First-principles data

compound  space group  case  method  remark  mean atomic volume [Å³/atom]  measured
Rb₂CdGeSe₄  I4̄  I4̄ configuration, 33% heteroatomic pairs  DFT-PBEsol  doubtful: it relaxed to a cell whose proportions differ from the given one's by over 8%  32  -
stannic selenide  I4̄2d  -  r2SCAN+rVV10  -  30  SnSe2 (P-3m1): volume = 25.74 Å³/atom (diffraction)
Ba₃Pt₄Bi₄  P1̄  -  r2SCAN+rVV10  -  29  -
ordered Ga₂.₅Al₀.₅NP₂  P3m1  -  HISS  -  17  -
C₁₁H₁₄Cl₂N₂Sn  P1̄  -  r2SCAN+rVV10  -  11  -
ordered Ga₁.₅Al₁.₅BP₄  R3m  -  GFN1-xTB (tight binding)  -  19  -
Ba₃Sr₃AuIn₂  P6̄2m  -  DFT (r2SCAN)  -  42  -
Bi₂AlRhO₆  R3  -  hybrid DFT (HSE06)  -  12  -
ordered GaP₀.₂As₀.₈  I4̄m2  -  DFT (r2SCAN)  -  22  -
Re₃Se₄Te₂  P3̄m1  -  rVV10  -  22  -
ordered MgIn₀.₇₅Al₀.₂₅  P4/mmm  -  DFT (r2SCAN)  -  22  -
RhSbS  Pbca  -  DFT (r2SCAN)  -  19  -